AlAgS2 (R-3m, #166) (+2% biaxial strain in (0001), no Poisson relaxation) was studied in DD-RSH-CAM, where its theoretical Eg equals 3.07 eV. When unstrained AlAgS2 (I-42d) is measured, the band gap is 3.13 eV (single crystal, room-temperature gap). Within hybrid DFT (HSE06), MnHgIO6 (C2, #5) is found to have a theoretical Eg of 1.27 eV. Within r2SCAN+rVV10, Hg3TeS2 (Cc, #9) (remark: without spin-orbit coupling) is found to have a theoretical Eg of 0.00 eV. Within DFT (r2SCAN), ZnGa11N12H (P31m) (no spin) is found to have a theoretical Eg of 1.72 eV.